Laboratory data

| formula | unit cell volume, lab-measured |
|---|---|
| Cr2AgBiO8 (I-4, 24 atoms per cell, diffraction) | 310.5 Å³, or 12.94 Å³ per atom |
| HoMn2 (C14 hexagonal Laves, P63/mmc, Z = 4, neutron profile refinement) | 208.3 Å³, or 17.36 Å³ per atom |
| NH22SnB11C5 (P-1, 80 atoms per cell, 150 K, diffraction) | 743.4 Å³, or 9.29 Å³ per atom |
| K3Li2Nb5O15 (P4bm, Z = 2, K2O:Li2O:Nb2O5 = 33.4:17.8:48.8 mol%) | 634.6 Å³, or 12.69 Å³ per atom |
| Ir (fcc, Fm-3m, 4 atoms per cell) | 55.74 Å³, or 13.94 Å³ per atom |
| SrNiP2O7 (P21/c, 44 atoms per cell, diffraction) | 549.5 Å³, or 12.49 Å³ per atom |
| SrPtAs (modified Ni2In type, P63/mmc, Z = 2) | 140 Å³, or 23.33 Å³ per atom |
| MoP (WC type, hexagonal, P-6m2, 2 atoms per cell) | 28.98 Å³, or 14.49 Å³ per atom |
| MgP2H10O10 (P-1, 23 atoms per cell, 223 K, diffraction) | 215.1 Å³, or 9.35 Å³ per atom |
| CaAl3Pd2 (P6/mmm, Z = 3, 293 K, diffraction) | 321.9 Å³, or 17.88 Å³ per atom |
| NaAl11O17 (β-alumina, P63/mmc, Z = 2) | 609.7 Å³, or 10.51 Å³ per atom |
| NbCl5 (C2/m, Z = 12, diffraction) | 1935 Å³, or 26.88 Å³ per atom |
| BaZrF6 (P21/c, 32 atoms per cell, diffraction) | 454.3 Å³, or 14.20 Å³ per atom |
| K2CuH4Cl4O2 (P42/mnm, Z = 2, diffraction) | 443.6 Å³, or 17.06 Å³ per atom |
| TbInRh (P-62m, 9 atoms per cell, diffraction) | 189.2 Å³, or 21.02 Å³ per atom |
| Na6MnTe4 (P63mc, Z = 2) | 689.9 Å³, or 31.36 Å³ per atom |
| Ba3Y2B6O15 (Ia-3, 208 atoms per cell, 153 K, diffraction) | 2895 Å³, or 13.92 Å³ per atom |
| CsBrO4 (I41/amd, 24 atoms per cell, diffraction) | 490.2 Å³, or 20.42 Å³ per atom |
| CaSO4 (Cmcm, 24 atoms per cell, diffraction) | 303.1 Å³, or 12.63 Å³ per atom |
| Ba2YCu3O7 (Pmmm, 13 atoms per cell, diffraction) | 172.1 Å³, or 13.24 Å³ per atom |
| TlCuF3 (tetragonal distorted perovskite, I4/mcm, 20 atoms per cell) | 291.1 Å³, or 14.55 Å³ per atom |
| Tm (hcp, P63/mmc, 2 atoms per cell, X-ray diffraction) | 59.81 Å³, or 29.90 Å³ per atom |
| Tl2Fe3S4 (Ibam, Z = 4, diffraction) | 760.7 Å³, or 21.13 Å³ per atom |
| TaAlRu2 (Fm-3m, Z = 4, powder X-ray diffraction) | 230.3 Å³, or 14.40 Å³ per atom |